Simulation summary

We ran HSE06 with spin–orbit coupling on electron transport in monoclinic lithium metastannate and found that its thermopower S with 1e+18 carriers/cm³ at 300 K is -388 μV K⁻¹, its thermopower S with 1e+19 carriers/cm³ at 300 K is -199 μV K⁻¹ and its thermopower S with 1e+20 carriers/cm³ at 300 K is -62 μV K⁻¹. We ran r2SCAN meta-GGA on LaCu$_{2}$As$_{2}$O$_{4}$Se$_{2}$ (space group C2/m, no. 12) and found that its zz component of the La electric-field-gradient tensor in its principal axis system is 3.48 ×10²¹ V/m², its EFG asymmetry parameter η at the La site is 0.89, its magnitude of the La quadrupole coupling constant is 17.3 MHz, its highest-frequency La NQR line is 3.39 MHz, its zz component of the Cu electric-field-gradient tensor in its principal axis system is 2.78 ×10²¹ V/m² and its EFG asymmetry parameter η at the Cu site is 0.22. We ran SOGGA11 on CaPdGa$_{2}$Ge (space group I4mm, no. 107) and found that its lowest optical-branch frequency at the BZ center (negative for an imaginary mode) is 48.88 cm^-1. We ran r2SCAN meta-GGA on the (110) surface of Y3Ge7 (space group Cmmm) (ending in half a plane of Ge over Ge and Ge) and found that its mean tensile surface stress (τ$_{11}$ + τ$_{22}$)/2 is 1.8 N/m. We ran r2SCAN+rVV10 on barium hexathiodiphosphate(IV) (Ba$_{2}$P$_{2}$S$_{6}$) (space group P2$_{1}$/c, no. 14) and found that its average volume per atom is 25.5 A^3/atom. In experiments on it, the volume is 25.44 Å³/atom (diffraction). When Y$_{2}$TaRu$_{5}$Si$_{2}$ (space group P4/mbm, no. 127) is calculated with r2SCAN meta-GGA, the elastic tensor component C$_{11}$ is 326 GPa, the elastic tensor component C$_{12}$ is 146 GPa, the elastic tensor component C$_{13}$ is 125 GPa, the elastic tensor component C$_{33}$ is 369 GPa, the elastic tensor component C$_{44}$ is 105 GPa and the elastic tensor component C$_{66}$ is 124 GPa. When Mn$_{3}$Mo (space group Immm, no. 71) ((001) plane strained biaxially by -2.4%) is calculated with TM, the magnetic moment per atom is 0.83 μB per atom. We ran r2SCAN+SOC on RuCu$_{8}$Al$_{3}$ (space group P3m1, no. 156) and found that its electronic density of states near the Fermi level (within about 0.4 eV) is 0.364 states/eV per atom.